First-principles data

Crystal & Space group & Case & Theory & Remark & Result & measured \\
\hline
Li3TeO4H & P2_1/m, no. 11 & - & r2SCAN+rVV10 & - & hole eff. mass (16° from ab-plane normal) 1.6 m0; effective mass of holes in the b direction 3.3 m0; hole effective mass at 16° from the a axis 9.4 m0 & - \\
CaSn2S4 & Cmmm & - & r2SCAN+rVV10 & - & atomic volume 23.1 Å³/atom & - \\
inverse spinel Ga2MgO4 & Imma, no. 74 & N_O, 8i site, fractional coordinates 0.24, 0.25, 0.0, growth regime where this defect forms most readily & r2SCAN with HSE06 band edges & - & formation energy E_f of the defect with charge +1 for a Fermi level at the top of the valence band 1.25 eV; formation energy E_f of the defect with charge 0 for a Fermi level at the top of the valence band 2.52 eV; formation energy E_f of the defect with charge -1 for a Fermi level at the top of the valence band 5.04 eV & - \\
Cu3PSe2S2 & Pmn21 & - & r2SCAN with spin–orbit coupling & The undoped crystal's own electrons and holes change the coefficient by 10 μV/K or more up to 10¹⁹ per cm³ at 900 K, and the second set's often at heavier doping and lower temperature too. Those values hang on the gap, and on giving electrons and holes the same relaxation time. r2SCAN usually makes a gap too narrow. HSE06 gives these bands a gap of 1.56 eV & intrinsic electron or hole concentration at 600 K 3.9e+16 per cm³; intrinsic electron or hole concentration at 900 K 1.4e+18 per cm³ & - \\
Ca3NiIn3Si2 & P-62m & - & r2SCAN & - & bare intraband plasma frequency ħω_p 3.18 eV; smallest principal Drude plasma energy ħω_p 3.11 eV; ħω of the lowest plasmon 12.95 eV; percentage of solar radiation absorbed by an opaque slab 46 %; luminous transmittance of a 10 nm thick film 20 %; width of the energy range where the principal components of Re ε differ in sign 0.00 eV & - \\
K2GeF6 & P6_3mc, no. 186 & - & r2SCAN with spin–orbit coupling & - & hole-band spin splitting 0.00 meV; conduction-band spin splitting Δc 0.00 meV & - \\
famatinite-type Cu3AsSe4 & - & - & HSE06 with spin–orbit coupling & - & intrinsic electron or hole concentration at room temperature 5.8e+19 per cm³; intrinsic electron or hole concentration at 600 K 8.7e+19 per cm³; intrinsic electron or hole concentration at 900 K 1.4e+20 per cm³ & - \\
AlBiF6 & R-3, no. 148 & pressure: 8 GPa & r2SCAN & without LO-TO splitting & ω_max(Γ) 612 1/cm & - \\
gamma-InSe & R3m & - & PBE0 & - & heat of formation -0.66 eV/atom & formation enthalpy = -118 kJ/mol (at 298 K) \\
USc2Tl3Te6 & C2/m, no. 12 & - & HSE06 & - & calculated VBM–CBM gap 0.85 eV & - \\
V3Ca5O12F & P6_3/m, no. 176 & - & HSE06 & - & calculated VBM–CBM gap 5.55 eV & - \\
Ni2CuAgF8 & Cmmm, no. 65 & - & r2SCAN+U & - & atomic volume 12.0 Å³/atom & - \\
GaNb2Te4 & C2/m & - & r2SCAN+rVV10 & - & mean ε2 over 800–2500 nm (interband only, no Drude term) 14 & - \\
Ru7Ta & P-6m2, no. 187 & at a temperature of 300 K & r2SCAN & - & cubic-to-harmonic force ratio in percent at classical thermal displacements 13; 4ph percentage of the scattering rate of heat-carrying modes 13; wave-like tunneling share of κL in percent 1 & - \\
AlGaAg2S4 & I-4, no. 82 & V_Ag, 2c lattice site at (0, 0.5, 0.25) in reduced coordinates & r2SCAN with HSE06 band edges & further charges may be stable & number of unpaired spins in charge state 0 1; number of unpaired spins in charge state -1 0.00 & - \\
NiMgLa2O6 & R-3, no. 148 & Cr_Ni & r2SCAN with HSE06 band edges & Its formation energy is below zero at every Fermi level, so either the crystal takes up this defect in bulk, or a competing phase that would limit it isn't listed & (2+/1+) CTL above the VBM 0.94 eV; (2+/1+) CTL below the CBM 1.74 eV; (1+/0) CTL above the VBM 1.45 eV; (1+/0) CTL below the CBM 1.22 eV; (0/1−) CTL above the VBM 2.27 eV; (0/1−) CTL below the CBM 0.41 eV & - \\
Au4Ag2Pd5 & P-1, no. 2 & - & r2SCAN & - & mean atoms-in-molecules (AIM) charge on Pd 0.02 e; mean atoms-in-molecules (AIM) charge on Ag 0.23 e; mean atoms-in-molecules (AIM) charge on Au -0.14 e & - \\
WGd2O6 & P2_12_12_1, no. 19 & - & r2SCAN & - & ρ 8.15 g/cm3; formation energy ΔEcp relative to the most competing phases 8 meV/atom; cohesive energy (E_coh) 6.91 eV/atom & - \\
TiAl(101) (P4/mmm)/Bi2MgO6(100) (P4_2/mnm) junction, fit 2 & - & - & r2SCAN+rVV10 & this method failed a lab check: work of separation & interface separation energy 5.89 J m-2 & - \\
SrAgScTe3 & Cmcm & - & HSE06 & - & calculated smallest direct band-gap energy Eg,dir 1.33 eV; calculated Eg (with SOC) 0.84 eV; calculated lowest direct bandgap including spin-orbit interaction 1.09 eV & - \\
CaMnP2O8 & P-3, no. 147 & - & r2SCAN+U shifted to the HSE06 gap & - & photon energy at which the direct absorption coefficient reaches 1 μm⁻¹ 3.35 eV; calculated offset of the absorption onset above the band gap 0.08 eV; photon energy at which the direct absorption coefficient reaches 10 μm⁻¹ 3.44 eV; direct-transition absorption coefficient α(589 nm) 0.00 per μm; limiting efficiency of a 0.5-micrometre-thick solar cell based on the direct absorption spectrum 1.9 % & - \\
HgAg2Rb2Cl6 & R-3m, no. 166 & - & r2SCAN+rVV10 & - & Rb quadrupolar asymmetry parameter ηQ 0.00; electric field gradient (EFG) Vzz at silver nuclei 20.3 ×10²¹ V/m²; Ag quadrupolar asymmetry parameter ηQ 0.00 & - \\
Li7IrO6 & R3 & - & r2SCAN & - & net spin moment 0.00 μB per atom & - \\
Pt2Pd8Ni & C2/m, no. 12 & - & r2SCAN & - & D(EF) 1.15 per eV per atom & - \\
AlMn2Ti & P4/mmm, no. 123 & neutral V_Ti, relative to the pure elements, supercell of 32 atoms & PET-OMat-S (machine-learned potential) & - & ΔEf 3.23 eV & - \\
Pnma TiSi(001) on F-43m GaN(111)A & - & - & r2SCAN+rVV10 with HSE06 band edges & this method failed a lab check: a barrier's change between two metals on one substrate & n-type SBH 0.95 eV; p-type SBH 2.06 eV & - \\
TlH2F10As & P2_1/c, no. 14 & - & r2SCAN+rVV10 & - & heat of formation -2.05 eV/atom & - \\
Sn3Ca2 & Cmce, no. 64 & - & r2SCAN & - & D(EF) 0.44 per eV per atom & - \\
GaAu3Ba6 & P2_1/m, no. 11 & - & r2SCAN & - & Ga-site μ_spin magnitude (incl. SOC) 0.26 Bohr magnetons & - \\
Fe4K7Te8 & Cc, no. 9 & - & r2SCAN+rVV10 & - & mean atoms-in-molecules (AIM) charge on K 0.80 e; mean atoms-in-molecules (AIM) charge on Fe 0.58 e; mean atoms-in-molecules (AIM) charge on Te -0.99 e & - \\
SrTe(100) (Fm-3m)/MgTe(10-10) (P6_3mc) junction & - & - & r2SCAN+rVV10 & - & interface separation energy 0.43 J m-2; shortest distance across the interface 2.88 Å; interface dipole Δ -1.40 eV & - \\
Al2Mn & C2/c, no. 15 & double counting: fixed, bands: r2scan, kelvin: 600 & r2SCAN+DMFT at 600 K with a fixed double counting & - & relative DMFT spectral weight of the magnetic ions at the poorer gap edge (taken as 0 for no gap or a gap set by a wide band) 0.00 % & - \\